Compound	Space group	Case	Functional	Remark	Result	experimental value
Bi2SeS2	R-3m	-	r²SCAN+rVV10	-	volume 27 Å³ per atom	-
YMg5Ir	Cmcm	-	r²SCAN	-	width of hyperbolic range 0.00 eV; mean interband ε2 from 800 to 2500 nm 57	-
La3YO6	Ia-3	-	r²SCAN	-	elastic constant (C11) 174 GPa; elastic constant (C12) 96.6 GPa; elastic constant (C44) 51.3 GPa	-
Y2ScIr2	C2/m	-	r²SCAN	-	states at the Fermi level 0.49 per eV per atom	-
CdS	R3m	holes	r²SCAN + spin-orbit coupling	-	Seebeck coefficient at 300 K (doping 1e+18 per cm³) 576 μV/K; Seebeck coefficient at 300 K (doping 1e+19 per cm³) 379 μV/K; Seebeck coefficient at 300 K (doping 1e+20 per cm³) 195 μV/K; Seebeck coefficient at 300 K (doping 1e+21 per cm³) 63 μV/K	-
SrIn7	Fm-3m	-	r²SCAN	-	calculated band gap 0.0 eV	-
RbSrAcCl6	P-31c	-	r²SCAN+rVV10	-	mean Bader charge (Rb) 0.88 e; mean Bader charge (Sr) 1.63 e; mean Bader charge (Ac) 2.27 e; mean Bader charge (Cl) -0.80 e	-
FeCoPtPd	Pmmm	fixed FeCoPtNi cell	MS2	-	calculated band gap 0.0 eV	-
Y3RuRh2	P4/mmm	99Ru Mössbauer spectrum	r²SCAN	-	isomer shift against Ru metal (Ru) -0.18 mm/s; quadrupole coupling (Ru) 0.19 mm/s; field gradient Vzz (Ru) 2.48 ×10²¹ V/m²; field gradient's asymmetry (Ru) 0.00	-
SrVTeO6	P-31c	-	r²SCAN	-	distance to the next valence band of its spin 0.00 eV	-
β-Ga2O3	C2/m	-2% biaxial strain in the (001) plane	PBEsol	-	volume 10 Å³ per atom	unstrained Ga2O3 (C2/m): volume = 10.44 Å³/atom (273 K, diffraction)
U2SbAsSe2	P21/m	(010) surface, t_film = 6.0 Å	MACE-MPA-0 (machine-learned potential)	-	surface energy 1.0 J/m²	-
Mg7Zn	I4/mmm	-	r²SCAN	-	unscreened plasma energy of free electrons 7.85 eV; least unscreened plasma energy over polarisations 7.77 eV; lowest plasmon 11.08 eV; plasmonic quality −ε1/ε2 at 633 nm 3.4; sunlight absorbed by an opaque piece 10 %; daylight through a 10 nm film 23 %	-
Tl2ReCl6	Fm-3m	-	r²SCAN+rVV10 shifted to the HSE06 gap	-	refractive index at long wavelengths 2.09; electronic permittivity 4.37; refractive index at 589 nm 2.17; Abbe number 16; onset of direct absorption at 1 per μm 3.10 eV; calculated onset above band gap 0.43 eV	-
barium metaniobate (BaNb2O6)	Pbam	Cl dopant on an O site (Cl_O), 4h site at (0.2, 0.54, 0.5)	r²SCAN with HSE06 band edges	further charges may be stable	zero phonon line (hole capture at charge 0) 3.59 eV; relaxation energy (hole capture at charge 0) 0.73 eV; mean phonon energy (hole capture at charge 0) 89 meV; lower bound on the Huang Rhys factor (hole capture at charge 0) 8.2; classical barrier to nonradiative capture (hole capture at charge 0) 2.82 eV; emission peak if radiative (hole capture at charge 0) 2.86 eV	-
lead tetrafluoride (PbF4)	I4/mmm	-	HSE06	-	calculated least direct gap 4.27 eV; calculated band gap with spin-orbit coupling 3.84 eV; calculated least direct gap with spin-orbit coupling 4.29 eV	-
InGeTaO6	P-31c	holes in the valence band	r²SCAN + spin-orbit coupling	-	Seebeck coefficient at 600 K (doping 1e+18 per cm³) 853 μV/K; Seebeck coefficient at 600 K (doping 1e+19 per cm³) 655 μV/K; Seebeck coefficient at 600 K (doping 1e+20 per cm³) 457 μV/K; Seebeck coefficient at 600 K (doping 1e+21 per cm³) 260 μV/K	-
NbAu2	P6/mmm	neutral Au vacancy (V_Au), Au-rich growth conditions	r²SCAN	-	unrelaxed formation energy 1.89 eV; change of net moment 0.0 μB	-
HfZrZn2Ga	Amm2	-	r²SCAN	-	electrons per atom (filled shells, Hf 5d) 3.4; band centre from the Fermi level (filled shells, Hf 5d) -1.95 eV; electrons per atom (filled shells, Zr 4d) 3.4; band centre from the Fermi level (filled shells, Zr 4d) -1.73 eV; electrons per atom (filled shells, Zn 3d) 9.9; band centre from the Fermi level (filled shells, Zn 3d) -7.38 eV	-
CsPdC2N2Br	I4/mmm	at 2 GPa	r²SCAN0	-	calculated smallest direct gap 3.494 eV	-
Ni2Rh3Cu	C2/c	-	r²SCAN	-	mean Bader basin volume (Ni) 10.7 Å³; mean Bader basin volume (Rh) 14.3 Å³; mean Bader basin volume (Cu) 10.9 Å³	-
BaCa2SeO6	R-3	-	optB88-vdW	without LO-TO splitting	top optical phonon 604 cm⁻¹	-
Pu2VCl8	C2/m	-	r²SCAN+U+rVV10	-	mean Bader charge (Pu) 2.03 e; mean Bader charge (V) 1.45 e; mean Bader charge (Cl) -0.69 e	-
Ti5ZnGa2	I4/mmm	-	r²SCAN	-	density of states within about 0.2 eV of the Fermi level 0.882 states/eV per atom	-